formula; symmetry; case; functional; remark; result; lab value
Cs2SiF6; Fm-3m; -; PBE; -; me* 0.52 m_e; -
rock-salt SrTe; Fm-3m; +2.4% biaxial strain in the (110) plane, other dimensions held; WC; -; computed E_gap 1.63 eV; unstrained SrTe (Fm-3m): smallest direct gap 3.6 eV (optical spectroscopy)
Li₂CuHfO₄; C2/m, no. 12; -; r2SCAN; -; magnetic moment 0.00 μB/atom; -
fluorite-type CoSi2; Fm-3m; at 10 GPa; GFN1-xTB (tight binding); -; lowest optical phonon frequency at Γ (imaginary shown as negative) 360.1 cm⁻¹; -
InAl₂P₃; I4̄m2, no. 119; -; GW (G0W0 from PBE); -; computed minimum vertical band gap 2.511 eV; -
thorium monotelluride; Fm3̄m, no. 225; -; r²SCAN+rVV10; -; volume 31.3 Å³ per atom; ThTe (Pm-3m): volume 28.27 Å³/atom (diffraction)
molybdenum sulfoselenide; P3m1, no. 156; -; r²SCAN+D4; -; ΔE vs. competing phases 11 meV/atom; -
dibismuth tritelluride; R3̄m, no. 166; biaxial ε∥ = +1.2%, (0001) plane; HSE06@PBE; -; computed minimum vertical band gap 0.465 eV; unstrained Bi2Te3 (R-3m): smallest direct gap 0.18 eV
tetragonal zirconium(IV) oxide (100) surface; -; t_film = 14.3 Å; PBE; doubtful: the cells may differ in a second way, such as a distortion that only some of them made, so their differences needn't come from the stated change; surface ionisation energy 5.94 eV; -
IrPtSi₂; Pmn2₁, no. 31; -; PBE; doubtful: it includes the strain energy of another functional's geometry; formation enthalpy -0.72 eV atom⁻¹; -
RbLuS₂; P6₃/mmc, no. 194; -; r²SCAN+rVV10; -; volume 25.9 Å³ per atom; RbLuS2 (R-3m): volume 26.25 Å³/atom (293 K, diffraction)
Ni3Sc2S2; R-3m; -; PBEsol; -; lowest optical phonon frequency at Γ (imaginary shown as negative) -40.59 cm⁻¹; -